La2Ni2In (Cmmm), (041) surface, no spin | r2SCAN | work function: 2.88 eV
(10-10)-oriented hafnium mononitride surface (#194), film thickness 5.4 Å | PBEsol (remark: doubtful) | work function: 3.87 eV [measured: HfN (Fm-3m): work function 3.7 eV]
PtPd, slab model of the (100) surface, ~9 Å slab cut parallel to {111} of the cubic parent structure, with Co occupying the outermost Pd sites | PBE | work function: 5.28 eV
aluminum antimonide, nanosheet | r2SCAN | work function: 4.15 eV
(100)-oriented Co2ZrSi2 surface (#139), film thickness 3.7 Å | PBE | work function: 4.62 eV
(211)-oriented spinel MgRh2O4 surface | r2SCAN+rVV10 | work function: 5.32 eV
(0001)-oriented AuInSn surface (#166), film thickness 7.6 Å | PBEsol | work function: 4.31 eV
(111)-oriented fluorite-type cobalt disilicide surface (#225), film thickness 12.3 Å | PBEsol | work function: 5.07 eV [measured: CoSi2 (Fm-3m): work function 4.77 eV (photoemission in ultrahigh vacuum)]
(001)-oriented bcc iron surface, film thickness 5.6 Å | PBEsol | work function: 4.08 eV [measured: work function 4.68 eV (bcc, single crystal, (001) face)]
(010)-oriented IrPt surface (#59), film thickness 9.6 Å | PBE | work function: 5.59 eV
(010)-oriented CsRhPbSn3 surface (#42) | PBE | work function: 1.15 eV
CoNiSi2 (Pmc21), (010) surface, 17.5 Å film | PBE | work function: 4.17 eV